DFT results

Task: estimate the r2SCAN+rVV10 result for (N4H4)(Cl2)2 (space group P-1).
Answer: calculated band gap 2.18 eV

Task: estimate the LDA (VWN) result for zinc blende aluminum monophosphide (space group F-43m) (+3% biaxial strain in the (001) plane).
Answer: calculated band gap 1.14 eV
Experimentally, unstrained AlP (F-43m) has a band gap of 2.5 eV (300 K).

Q: What does HSE06@PBE give for ordered GaAs0.25P0.75 (space group P-43m)?
A: The calculated band gap is 1.91 eV.
Measurements on GaAs0.25P0.75 (alloy, F-43m) find a band gap of 2.12 eV (300 K, indirect, single-crystal epitaxial film, optical measurement).

Task: estimate the GW (G₀W₀@PBE) result for K2PtCl6-type rubidium hexachlorotitanate(IV).
Answer: calculated band gap 4.94 eV

Q: What does optB88-vdW give for ordered In0.5Al0.5N (space group R3m) (-0.5% biaxial strain in the (0001) plane)?
A: The calculated band gap is 0.91 eV.
As measured, In0.5Al0.5N (alloy, wurtzite, P63mc) has an optical gap of 2.56 eV (film, sputtered on sapphire, degenerate n-type 10^20-10^21 cm-3, Burstein-Moss shifted).

Task: estimate the RPBE+SOC result for SnPbSi4Ge6 (space group Pm) (-4.5% biaxial strain in the (010) plane).
Answer: calculated band gap 0.00 eV

Task: estimate the DFT (PBEsol) result for zinc-blende CdS (space group F-43m) (+2.25% biaxial strain in the (110) plane).
Answer: calculated band gap 0.84 eV
As measured, unstrained CdS (sphalerite, F-43m) has a band gap of 2.4 eV.

Q: What does DFT (PBE) give for AlAs (aluminium arsenide) (at 2 GPa)?
A: The calculated band gap is 1.45 eV.
Experiment gives AlAs (F-43m) at ambient pressure a band gap of 2.16 eV (298 K).

Task: estimate the hybrid DFT (HSE06) result for chalcopyrite silver selenogallate (space group I-42d).
Answer: calculated band gap 1.44 eV
In the lab, AgGaSe2 (I-42d) shows a band gap of 1.8 eV (chalcopyrite, 298 K).

Task: estimate the PW91 result for HfC2 (space group P6/mmm) (on the lattice of HfB2).
Answer: calculated band gap 0.00 eV

Task: estimate the DFT (PBE) result for α-NaFeO2 (space group R-3m).
Answer: calculated band gap 0.50 eV

Task: estimate the HSEsol result for BeZnS2 (space group P-4m2) (-2.4% uniaxial strain along [100]).
Answer: calculated band gap 3.72 eV

Q: What does optB86b-vdW give for PdSe6Br2 (space group P-1)?
A: The calculated band gap is 0.62 eV.

Task: estimate the hybrid DFT (HSE06) result for Cs2Sr2BiAs (space group P4mm).
Answer: calculated band gap 1.53 eV

Task: estimate the DFT (LDA) result for Al3NP2 (space group P3m1) (on the lattice of Ga3NP2) (remark: doubtful: the gap is so narrow that the bands may be crossed or inverted).
Answer: calculated band gap 0.12 eV

Task: estimate the HSE06@PBE result for a sheet of 6R-PbI2 (space group R-3m) (1 layer).
Answer: calculated band gap 3.26 eV
When PbI2 (P63mc) is measured, the optical gap is 2.58 eV (nanostructure, 3 layers, 3 nm, 4 K, exciton photoluminescence peak wavelength).

Q: What does DFT (r2SCAN) give for Gd2S3 (gadolinium(III) sulfide) (space group I-42d)?
A: The calculated band gap is 2.07 eV.
Measurements on Gd2S3 (phase not stated) find a band gap of 2.55 eV.

Task: estimate the hybrid DFT (HSE06) result for KNaTiF6 (space group P4/nmm).
Answer: calculated band gap 7.07 eV

Task: estimate the DFT (LDA) result for Ge (germanium).
Answer: calculated band gap 0.00 eV

Task: estimate the DFT (r2SCAN) result for Na2FeCuAs2 (space group Ibam).
Answer: calculated band gap 0.00 eV

Q: What does DFT (r2SCAN) give for NaAlTe2 (space group Pna21)?
A: The calculated band gap is 2.93 eV.

Task: estimate the hybrid DFT (HSE06) result for LuAcCl6 (space group P42/m).
Answer: calculated band gap 5.82 eV

Task: estimate the DFT (PBEsol) result for wurtzite carborundum.
Answer: calculated band gap 2.11 eV
In experiments on it, the band gap is 3.2 eV (2H).

Task: estimate the DFT (r2SCAN) result for Na7Lu8AuS16 (space group P2).
Answer: calculated band gap 2.47 eV